Benchmark for LiH (Fm-3m)

### Transverse speed of sound
| source | value | notes |
|---|---|---|
| AM05 | 7.26 km/s | calculated |
| DFT-r2SCAN | 7.35 km/s | calculated |
| r²SCAN+D3 | 7.54 km/s | calculated |
| revPBE+D3 | 7.78 km/s | calculated |
| DFT (LDA) | 7.454 km/s | calculated |
| PET-MAD-S 1.6 (machine-learned potential) | 7.144 km/s | calculated |
| DFT-PBEsol | 7.323 km/s | calculated |
| rVV10 | 7.16 km/s | calculated |
| PET-OMAD-S (machine-learned potential) | 6.667 km/s | calculated |
| vdW-DF-cx | 7.24 km/s | calculated |
| SCAN | 7.295 km/s | calculated |
| vdW-DF3-opt2 | 7.28 km/s | calculated |
| DFT-PBE | 7.221 km/s | calculated |
| rev-vdW-DF2 | 7.23 km/s | calculated |
| experiment | 7.18 km/s | polycrystal, 298 K, 6Li isotope, ultrasound |

### Young's modulus
| source | value | notes |
|---|---|---|
| PBEsol+D3(BJ) | 108.6 GPa | calculated |
| DFT-PBEsol | 96.06 GPa | calculated |
| SCAN | 92.85 GPa | calculated |
| DFT-HSE06 | 96.5 GPa | calculated |
| DFT-r2SCAN | 94.7 GPa | calculated |
| r²SCAN+D4 | 96.2 GPa | calculated |
| PBE+D3 | 109 GPa | calculated |
| AM05 | 92 GPa | calculated |
| DFT (LDA) | 104.9 GPa | calculated |
| optB86b-vdW | 91.6 GPa | calculated |
| DFT-PBE | 92 GPa | calculated |
| BLYP | 85.6 GPa | calculated |
| rev-vdW-DF2 | 91.8 GPa | calculated |
| PBE0 | 96.4 GPa | calculated |
| experiment | 76 GPa | polycrystal, 298 K, 7Li isotope, ultrasound |

### Static dielectric constant
| source | value | notes |
|---|---|---|
| HSE06+D3 | 11.7 | calculated |
| DFT (LDA) | 14.15 | calculated |
| r²SCAN+rVV10 | 13.2 | calculated |
| PBEsol+D3(BJ) | 12.89 | calculated |
| PBE0 | 13.7 | calculated |
| DFT-PBE | 14.94 | calculated |
| DFT-PBEsol | 14.13 | calculated |
| r²SCAN0 | 13 | calculated |
| revPBE+D3 | 11.7 | calculated |
| revPBE | 15.5 | calculated |
| DFT-HSE06 | 13.8 | calculated |
| r²SCAN+D4 | 13.4 | calculated |
| DFT-r2SCAN | 13.4 | calculated |
| PBE+D3(BJ) | 13.09 | calculated |
| experiment | 13.2 | 298 K, lithium-6 isotope |
| experiment | 12.9 | - |

### Volume
| source | value | notes |
|---|---|---|
| r²SCAN0 | 7.96 Å³/atom | calculated |
| LAK | 8.12 Å³/atom | calculated |
| DFT-PBE | 8.043 Å³/atom | calculated |
| PBE0 | 7.95 Å³/atom | calculated |
| revPBE+D3 | 6.85 Å³/atom | calculated |
| HSE06+D3 | 7.13 Å³/atom | calculated |
| r²SCANh | 8.01 Å³/atom | calculated |
| PET-OMat-S+D3(BJ) (machine-learned potential) | 7.236 Å³/atom | calculated |
| DFT-PBEsol | 7.88 Å³/atom | calculated |
| PBE+D4 | 7.943 Å³/atom | calculated |
| optB88-vdW | 8.02 Å³/atom | calculated |
| SevenNet-l3i5 (machine-learned potential) | 8.047 Å³/atom | calculated |
| DFT (LDA) | 7.475 Å³/atom | calculated |
| DFT-r2SCAN | 8.04 Å³/atom | calculated |
| experiment | 8.45 Å³/atom | diffraction |

### Poisson's ratio
| source | value | notes |
|---|---|---|
| DFT-PBEsol | 0.069 | calculated |
| PBE0 | 0.071 | calculated |
| HSEsol | 0.066 | calculated |
| SCAN | 0.072 | calculated |
| BLYP | 0.091 | calculated |
| HSE06+D3 | 0.049 | calculated |
| DFT-HSE06 | 0.071 | calculated |
| optB88-vdW | 0.072 | calculated |
| vdW-DF3-opt2 | 0.06 | calculated |
| DFT-r2SCAN | 0.069 | calculated |
| RPBE | 0.083 | calculated |
| DFT (LDA) | 0.07 | calculated |
| DFT-PBE | 0.076 | calculated |
| PET-MAD-S 1.6 (machine-learned potential) | 0.087 | calculated |
| experiment | 0.106 | isotropic average of measured elastic constants |
| experiment | 0.089 | polycrystal, 298 K, 7Li isotope, Voigt average of single-crystal constants, ultrasound |